Simulation summary

Q: What does r2SCAN+U give for ZnNiAs2O7 [P21/c]?
A: The formation energy is -1.47 eV atom⁻¹.

Task: estimate the BEEF-vdW result for IrB [P4/nmm].
Answer: density of states N(E) averaged over approximately E_F ± 0.2 eV 0.354 states/eV per atom, mean Fermi velocity ⟨v_F⟩ 4.987 10⁵ m/s, intraband plasma frequency ω_p (isotropic average) 5.048 eV, Drude plasma frequency for light polarized in the basal plane 5.727 eV, c-axis unscreened plasma energy 3.296 eV and direction-averaged ρλ 11.30 10⁻¹⁶ Ω m²

Q: What does HSE06+BSE give for Ba2CuO2F [R-3m] (+2% biaxial strain in the (0001) plane)?
A: The binding energy of the lowest Q = 0 exciton is 1.255 eV and the first bright exciton energy E_X is 2.542 eV.

Task: estimate the r2SCAN meta-GGA result for ScAuO2 [R-3m].
Answer: formation energy -2.43 eV atom⁻¹

Q: What does r2SCAN meta-GGA give for AlCr5 [Cmmm]?
A: The electric field gradient V_zz at Al is -0.47 ×10²¹ V/m², the η_Q(Al) is 0.86, the absolute value of eQV_zz/h at the aluminum nucleus is 1.68 MHz and the highest Al NQR frequency is 0.454 MHz.

Task: estimate the TPSS result for N substituting for O (site 3 of 3) in Y2ZrO5 [C2/c] (1 in 20) (remark: doubtful: it includes the strain energy of another functional's geometry).
Answer: energy of substitution 5.27 eV

Task: estimate the r2SCAN meta-GGA result for Sn3CoTi5 [P6_3/mcm].
Answer: DOS at E_F 0.79 per eV per atom

Q: What does r2SCAN with HSE06 band edges give for an Al substitutional on Ge (AlGe) in Ca3Ge4 [P6_3/m] (6h site at (0.37, 0.06, 0.25), under the most favorable growth conditions for the defect)?
A: The energy of formation for net charge +1 with the electron chemical potential at the VBM is 0.73 eV, the energy of formation for net charge 0 with the electron chemical potential at the VBM is 0.64 eV and the energy of formation for net charge -1 with the electron chemical potential at the VBM is 1.06 eV.

Q: What does r2SCAN meta-GGA give for SnAgLi2 [Fm-3m]?
A: The number of 4d electrons per silver atom in filled states is 9.9, the silver 4d band centre (filled states only, Fermi level at zero) is -4.88 eV, the number of 5s electrons per tin atom in filled states is 1.6, the tin 5s band centre (filled states only, Fermi level at zero) is -7.31 eV, the number of 5p electrons per tin atom in filled states is 3.6 and the tin 5p band centre (filled states only, Fermi level at zero) is -2.19 eV.

Q: What does r2SCAN+U give for Cr3CuO8 [C2/m]?
A: The depth of the other spin channel's band edge below the valence band maximum is 0.50 eV and the onset of opposite-spin states above the bottom of the conduction band is 0.19 eV.

Q: What does r2SCAN meta-GGA give for In3Ni2La3 [P-62m]?
A: The unscreened plasma energy of the conduction electrons is 3.28 eV, the lowest bare plasma energy over all polarisations is 2.71 eV, the lowest plasmon energy is 11.89 eV, the plasmonic figure of merit −ε′/ε″ at 633 nm is 0.24, the fraction of incident sunlight absorbed by an opaque specimen is 40 % and the visible light transmittance of a 10 nm film is 27 %.

Q: What does phonons alone in r2SCAN, at 300 K give for Sc5As4S [Immm]?
A: The electron mean free path λ at room temperature (r2SCAN, with any SOC correction) is 15.4 nm and the ρ_ph(300 K) from r2SCAN with any SOC correction is 17.99 uOhm cm.

Task: estimate the HSE06 + SOC result for PdZnBi2O6 [R3].
Answer: thermopower S (undoped, a direction, 900 K) -858 uV/K and intrinsic c-axis thermopower at 900 K -500 uV/K

Task: estimate the r2SCAN meta-GGA result for Pd5MgSc4 [P4/mmm].
Answer: R at λ = 450 nm 27 %, R at λ = 550 nm 46 %, R at λ = 633 nm 64 % and R at λ = 650 nm 66 %

Task: estimate the r2SCAN meta-GGA result for AlIn8Ca2 [P4/mmm].
Answer: optical dielectric constant (real part, 633 nm) -23 and imaginary dielectric function ε_2(633 nm) 18

Task: estimate the r2SCAN+rVV10 result for C3H8S2 [P2_1/c].
Answer: electron DOS mass m_de 2.7 mₑ, effective density of states at the conduction band edge at room temperature 1.1e+20 cm⁻³, energy separation to the next conduction band 0.00 eV, hole eff. mass 3.5 mₑ, valence-band density-of-states effective mass 5.9 mₑ and valence band effective density of states N_v at room temperature 3.6e+20 cm⁻³

Q: What does r2SCAN+rVV10 give for C19H20Ru [P-1]?
A: The average QTAIM charge of Ru is 0.68 e, the average QTAIM charge of C is -0.06 e and the average QTAIM charge of H is 0.02 e.

Q: What does HSE06+D3 give for MgCs2Ge3Se8 [P2_12_12_1]?
A: The average volume per atom is 29.3 Å3/atom.
Measurements on it find a volume of 30.95 Å³/atom (293 K, diffraction).

Task: estimate the r2SCAN+rVV10 with independent particles and HSE06's gap result for BeLiRbTe2 [Cmme] (gap: HSE06, wavelength: 589, thickness: 500).
Answer: polarization anisotropy of the absorption onset 0.08 eV, α(589 nm) 0.00 per μm, photovoltaic efficiency limit for an absorber thickness of 500 nm 0.5 %, high-frequency dielectric constant ε_∞ in the independent-particle approximation 5.15 and Abbe number V_d 14.1

Task: estimate the r2SCAN+U shifted to the HSE06 gap result for NiCr3P4O16 [Pm].
Answer: calculated excess of the optical onset over the energy gap 0.07 eV, direct optical absorption onset E_onset at 10 μm⁻¹ 1.46 eV, direct absorption coefficient at 589 nm 8.4 per μm and ideal solar cell efficiency for a 0.5 μm thick absorber with direct absorption only 30.8 %

Q: What does B3PW91 give for ZrAl2BaO6 [R32] (constrained to the BaAl2TiO6 lattice)?
A: The calculated minimum direct energy gap is 4.837 eV.

Task: estimate the the study of a defect (r2SCAN, against HSE06's band edges) result for Na in an interstitial position (Na_i) in zircon-type ZrSiO4.
Answer: defect formation energy for a midgap Fermi level, minimized over the allowed atomic chemical potentials 1.67 eV and formation energy of the interstitial with the Fermi level at midgap, referenced to the pure element 0.89 eV

Task: estimate the r2SCAN+D3(BJ)-ATM result for ZnGeO3 [Amm2] (+0.8% uniaxial strain along [010]).
Answer: average volume per atom 14.1 Å3/atom

Task: estimate the HSE06 with r2SCAN's spin-orbit shift result for the 2D heterostructure WSe2/BiITe.
Answer: calculated bandgap of BiITe 1.17 eV and calculated bandgap of WSe2 1.72 eV

Task: estimate the r2SCAN meta-GGA result for Al5Ag5SrBa [Amm2].
Answer: bulk modulus B 63 GPa

Task: estimate the revPBE+D3 result for NbKO3 [Pm-3m].
Answer: single-crystal elastic constant C33 396 GPa, single-crystal elastic constant C44 93.9 GPa and single-crystal elastic constant C66 93.9 GPa
As measured, it has a C44 of 90 GPa (cubic perovskite).

Task: estimate the r2SCAN+rVV10 result for the (1 0 0) C12H8Cl2CoN4S2 surface [P-1] (H-terminated, with Cl, half a layer of C, H, C, CS (out of C2HS), 2 C, N, half a layer of H and CHN beneath, from the bulk band edges).
Answer: VBM depth below vacuum 4.84 eV

Task: estimate the HSE06 hybrid DFT result for Nb3Mg5La7BaO24 [Cm].
Answer: calculated band gap including spin-orbit coupling 4.50 eV

Q: What does r2SCAN meta-GGA give for a neutral Sb-on-Si antisite defect (SbSi) (site 2 of 2) in La5Si2Sb [Fmmm] (32 atoms per supercell) (remark: doubtful: the cells may differ in a second way, such as a distortion that only some of them made, so their differences needn't come from the stated change)?
A: The mean outward NN displacement Δr around the defect is 0.069 Å and the largest atomic shift in the host crystal is 0.298 Å.

Task: estimate the r2SCAN meta-GGA result for Zn2SrO3 [Immm].
Answer: slope of the CB edge energy vs. temperature at room temperature in a fixed cell -0.24 meV/K, zero-point shift ΔE_CBM excluding lattice expansion -128 meV and electron–phonon renormalisation of the conduction band minimum at room temperature with fixed lattice parameters -166 meV

Task: estimate the r2SCAN meta-GGA result for SnInAu2Ag4 [P3m1] (periodic 1/1 multilayer).
Answer: volumetric mass density 11.46 g/cc and mean interatomic distance between tin and its 12 nearest neighbouring atoms 3.083 Å

Task: estimate the r2SCAN meta-GGA result for Au4CuPd4 [I4/mmm].
Answer: unscreened plasma energy of the conduction electrons 6.21 eV, lowest plasmon energy 23.67 eV, plasmonic figure of merit −ε′/ε″ at 633 nm 0.54, fraction of incident sunlight absorbed by an opaque specimen 34 %, visible light transmittance of a 10 nm film 29 % and hyperbolic bandwidth 0.00 eV